| formula | space group | case | functional | result | measured |
|---|---|---|---|---|---|
| MnMoSCl3 | C2/c, #15 | - | r2SCAN+U | magnetic moment 0.0 μB per atom | - |
| AlB2-type NbB2 | - | at p = 6 GPa | PBE | computed band gap 0.0 eV | NbB2 (P6/mmm) at ambient pressure: band gap 0 eV (a metal, no gap) |
| CeRuGe | P4/nmm | - | r2SCAN | density 8.25 g/cm³; energy above competing phases 13 meV/atom; cohesive energy 5.44 eV/atom; states at Fermi level 1.12 per eV per atom | - |
| CaLaCoO4 | Cmmm, #65 | - | r2SCAN+U | density 5.91 g/cm³ | - |
| SrNbF6 | Fm-3m, #225 | - | r2SCAN | computed least direct gap 0.69 eV | - |
| BaCuTeF | P4/nmm, #129 | - | r2SCAN+rVV10 | magnetic moment 0.0 μB per atom | - |
| CaLa2Ag2 | P4/mbm, #127 | - | r2SCAN | magnetic moment 0.0 μB per atom | - |
| ordered Sn0.25Si0.75 | Fmm2, #42 | - | PBEsol | shear modulus (Hill average) 34.38 GPa; Young's modulus (Hill average) 88.50 GPa; Poisson's ratio (Hill average) 0.287; Vickers hardness (empirical estimate) 5.192 GPa; longitudinal speed of sound in a polycrystal 5.785 km/s; transverse speed of sound in a polycrystal 3.162 km/s | - |
| TiVSnS6 | Cm, #8 | sheet, 1L | PBE+D3(BJ) | cleavage energy 0.5 J/m² | - |
| NaScCl3 | Fddd, #70 | - | r2SCAN | formation energy -2.1 eV per atom | - |
| Na2PtH4 | I4/mmm, #139 | +2% (001) biaxial strain | PBEsol | elastic constant C33 44.67 GPa; elastic constant C44 9.27 GPa; energy relative to the unstrained cell 1.387 meV/atom; mean in-plane stress, positive in tension 1.027 GPa; Poisson's ratio (Hill average) 0.261; longitudinal speed of sound in a polycrystal 2.967 km/s | - |
| K2AgAsCl6 | I4/m, #87 | - | r2SCAN+rVV10 | density 3.05 g/cm³; energy above competing phases 7 meV/atom; cohesive energy 3.01 eV/atom | - |
| ScCoAl | Pnma, #62 | - | r2SCAN | density 4.69 g/cm³; cohesive energy 4.53 eV/atom; states at Fermi level 0.59 per eV per atom | - |
| YBiSSe2 | R3m, #160 | sheet, thickness of 2 layers | PET-OMat-S+D3(BJ) (machine-learned potential) | cleavage energy 0.4 J/m² | - |
| NbSn3S8 | P-3m1, #164 | sheet, 1L | PBE+D3(BJ) | cleavage energy 0.4 J/m² | - |
| ringwoodite (Mg2SiO4) | - | under +3.6% shear between [001] and [110] | rigid-ion Morse (force field) | energy relative to the unstrained cell 4.201 meV/atom; shear stress 3.860 GPa | - |